Simulation summary

Calculations on intermetallic Ba3Sr2Mg (space group Cmmm) with r²SCAN yield a magnetic moment of 0.00 μB per atom.
With a hybrid's calculation of manganese's light (HSE06 ΔSCF on r2SCAN+U's structure, scaled to measurement), we obtain for Zn2SnSiN4 (space group Pc) an energy of Mn²⁺'s emission of 2.066 eV.
With r2SCAN + SOC, we obtain for the scandium iron aluminum silicide Sc3FeAl3Si2 (space group P-62m) an orbital moments (spins along a, Sc) of -0.001 μB.
Calculations on the thallium magnesium bismuth bromide TlMgBiBr6 (space group P312) with r²SCAN yield a hole mass (harmonic mean over directions) of 1.844 m_e.